Simulation summary

Compound; Symmetry; Functional; Bulk modulus [GPa]; expt.
orthorhombic Sr2Ag5Cd5; Pmmm, No. 47; r2SCAN; 59; -
fcc Ir; -; BLYP; 295; bulk modulus = 355 GPa (fcc, 300 K)
Ba3SnS5; I4/mcm; r²SCAN+rVV10; 41; -
C40 VSi2; -; r2SCAN; 188; bulk modulus = 167.2 GPa (single crystal, Hill average of measured single-crystal elastic constants)
cubic Zr3TaN; Pm-3m, No. 221; PBEsol; 167; -
CaZnGe; P63/mmc; r2SCAN; 57; -
Ti3V3MoMn; R-3; MACE-MPA-0 (machine-learned potential); 101; -
monoclinic ZrHfPd2Si4; Pm, No. 6; PET-OMAD-S (machine-learned potential); 141; -